DFT results

Within r2SCAN, SrCu<sub>2</sub>S<sub>2</sub> (No. 164) is found to have a theoretical E<sub>g</sub> of 1.35 eV.
thortveitite (Sc2Si2O7) (C2/m) was studied in r2SCAN, where its theoretical E<sub>g</sub> equals 5.02 eV.
RbKInGa2 (I4/mmm) was studied in HSE06, where its theoretical E<sub>g</sub> equals 0.50 eV.
Within PBE, YNbO4 (C2/c) (on the lattice of LaNbO4) is found to have a theoretical E<sub>g</sub> of 3.54 eV. Experimentally, unstrained YNbO4 (C2/c) has a band gap of 4.4 eV (transmittance).
rocksalt LiCl (No. 225) was studied in PBE0@PBE, where its theoretical E<sub>g</sub> equals 8.67 eV. When LiCl (Fm-3m) is measured, the band gap is 9.4 eV (NaCl structure).
Within PBE0, lithium aluminum tetrabromide (LiAlBr4) (Cmmm) is found to have a theoretical E<sub>g</sub> of 4.31 eV.
Within HSE06, BaTlGeH (No. 156) is found to have a theoretical E<sub>g</sub> of 0.24 eV.
ordered MgHf<sub>0.5</sub>Ti<sub>0.5</sub>O<sub>3</sub> (No. 146) was studied in evGW0, where its theoretical E<sub>g</sub> equals 6.82 eV.
Within HSE06, RbClO<sub>4</sub> (No. 11) is found to have a theoretical E<sub>g</sub> of 7.78 eV.
ordered Hf<sub>0.75</sub>Ti<sub>0.25</sub>O<sub>2</sub> (No. 21) was studied in HSE06, where its theoretical E<sub>g</sub> equals 4.67 eV.
Within DD-r2SCANH with spin-orbit coupling, BaO (No. 160) is found to have a theoretical E<sub>g</sub> of 4.30 eV. As measured, BaO (Fm-3m) has a band gap of 4.2 eV (single crystal).
Within PBEsol, CaLi (Pm-3m) is found to have a theoretical E<sub>g</sub> of 0.00 eV.
MoCu<sub>2</sub>Al (No. 216) was studied in PBE, where its theoretical E<sub>g</sub> equals 0.00 eV.
KMgHF2 (P4/mmm) (start: r²SCAN) was studied in GW (G0W0 from r2SCAN), where its theoretical E<sub>g</sub> equals 9.68 eV.
Within HSE06, Li<sub>4</sub>ScF<sub>7</sub> (No. 216) is found to have a theoretical E<sub>g</sub> of 9.63 eV.
Within HSE06, PbIF (P4/nmm) is found to have a theoretical E<sub>g</sub> of 2.89 eV.